Computed values

Cu1 F1 Sr1 Te1 (P4/nmm) by HSE06 hybrid DFT => electronic permittivity 5.63, refractive index 2.37, birefringence 0.387, reflectance below the gap 0.166, electronic polarisability 12.0 Å³ per formula unit
Ta1 Zn6 Zr1 (P4/mmm) by r2SCAN meta-GGA (remark: metallic, and in good metals electrons carry most of the heat) => bulk over shear modulus 1.96, longitudinal sound speed 4.83 km/s, transverse sound speed 2.66 km/s, mean sound speed 2.97 km/s, Debye temperature 354 K, minimum lattice thermal conductivity 0.91 W/(m K)
Ag1 Hf1 Ta1 (P4/nmm) by DFT (PBEsol) => density of states within about 0.2 eV of the Fermi level 0.818 states/eV per atom, shear modulus (Hill average) 62.29 GPa, Young's modulus (Hill average) 164.3 GPa, elastic constant C11 206.8 GPa, elastic constant C12 116.6 GPa, elastic constant C13 126.4 GPa
Ni8Si (I4/mmm) by r2SCAN meta-GGA => shear modulus 98.8 GPa, Young's modulus 258 GPa, Poisson ratio 0.31, density 8.77 g/cm³, hydrostatic bulk modulus 224 GPa, universal anisotropy index 1.0
Bi1 In2 Sb1 Te4 (P2/m) by r²SCAN+rVV10 => field gradient Vzz (Bi) -2.30 ×10²¹ V/m², field gradient's asymmetry (Bi) 0.34, quadrupole coupling size (Bi) 23.4 MHz, highest NQR line (Bi) 3.87 MHz, field gradient Vzz (Sb) -1.26 ×10²¹ V/m², field gradient's asymmetry (Sb) 0.26
3R-molybdenum disulfide, 4 GPa by vdW-DF-cx => lowest optical phonon at the zone centre (negative if imaginary) 296.0 cm⁻¹
Yb6Cu23 (Fm-3m) by r2SCAN meta-GGA => nearest neighbours (Cu–Cu) 2.46 Å, nearest neighbours (Yb–Cu) 2.87 Å
Al2 Ba1 Te4 (P4/nbm), at 600 kelvin by r²SCAN+rVV10 => cubic forces at classical thermal displacements percent of harmonic 27, four phonon percent of heat carrying phonons scattering 16, tunnelling percent of conductivity 10
As2 Na2 Th1 (P3̄m1), (112̄0) in-plane biaxial strain of +2.4% by DFT (PBEsol) => lowest optical phonon at the zone centre (negative if imaginary) 97.85 cm⁻¹
Sr₂GeO₄ (strontium orthogermanate) (Fddd), C replacing O (C_O) by r²SCAN with HSE06 band edges (remark: further charges may be stable) => zero phonon line (electron capture at charge +2) 2.70 eV, relaxation energy (electron capture at charge +2) 1.51 eV, mean phonon energy (electron capture at charge +2) 94 meV, classical barrier to nonradiative capture (electron capture at charge +2) 0.24 eV, emission peak if radiative (electron capture at charge +2) 1.20 eV, emission width at 300 K (electron capture at charge +2) 0.91 eV
Ga1 Ni1 Y1 (Pnma) by r2SCAN meta-GGA => energy of formation -0.7 eV per atom
In1 Mg2 (Pmmn) by r2SCAN meta-GGA => nearest neighbours (Mg–In) 2.93 Å
Ta2Co3Si (P63/mmc) by r2SCAN meta-GGA => electrons per atom (filled shells, Ta 5d) 4.1, band centre from the Fermi level (filled shells, Ta 5d) -2.87 eV, electrons per atom (filled shells, Co 3d) 7.9, band centre from the Fermi level (filled shells, Co 3d) -2.14 eV, electrons per atom (filled shells, Si 3p) 3.1, band centre from the Fermi level (filled shells, Si 3p) -4.58 eV
In5 Pt1 Zr1 (P4/mmm) by r2SCAN meta-GGA => interband ε2 (0.5 eV) 57, interband ε2 (0.75 eV) 39, interband ε2 (1 eV) 29, interband ε2 (1.25 eV) 26, interband ε2 (1.5 eV) 26, interband ε2 (2 eV) 21
Pt3 S3 Se1 Te4 Ti1 (Cm), (100) in-plane biaxial strain of +0.8% by r²SCAN+D3(BJ) => volume 23 Å³ per atom
Ag1 Ir2 O6 Sc1 (P1̄) by r2SCAN meta-GGA => energy of formation -1.5 eV per atom
Br1 Mo1 Nd1 O4 (P1̄), small electron polaron by r2SCAN meta-GGA => trapping energy 0.67 eV, level below conduction band 1.84 eV, distortion energy 1.17 eV, hopping barrier 0.47 eV
Sr₂MnSi₂O₇ melilite by HSE06 hybrid DFT => calculated least direct gap 4.40 eV
Ga1 Ni16 Y2 (R3m) by r2SCAN meta-GGA => resistivity times mean free path along worst axis 17.9 ×10⁻¹⁶ Ω m², spin polarisation of current 59 %
Co5 Ga1 Sc12 (Immm) by r2SCAN meta-GGA => elastic constant (C44) 37.5 GPa, elastic constant (C55) 40.2 GPa, elastic constant (C66) 39.4 GPa
Y₂(CN₂)₃ (yttrium carbodiimide) (R3̄c) by r2SCAN meta-GGA => calculated band gap 4.4 eV
Ca3Zn2P4 (C2/m) by r2SCAN meta-GGA => permittivity at 633 nm (ε1) 13, permittivity at 633 nm (ε2) 2.0
F7 Sr2 V1 (P2₁/c) by HSE06 hybrid DFT => sizes of the largest moments within atomic spheres (V) 1.57 μB
Al1 Fe2 Mn1 (P4/mmm) by r²SCAN with spin–orbit coupling => spin magnetisation 1.86 T [expt.: Al1 Fe2 Mn1 (Fm-3m): saturation moment per atom 0.395 μB (magnetization)]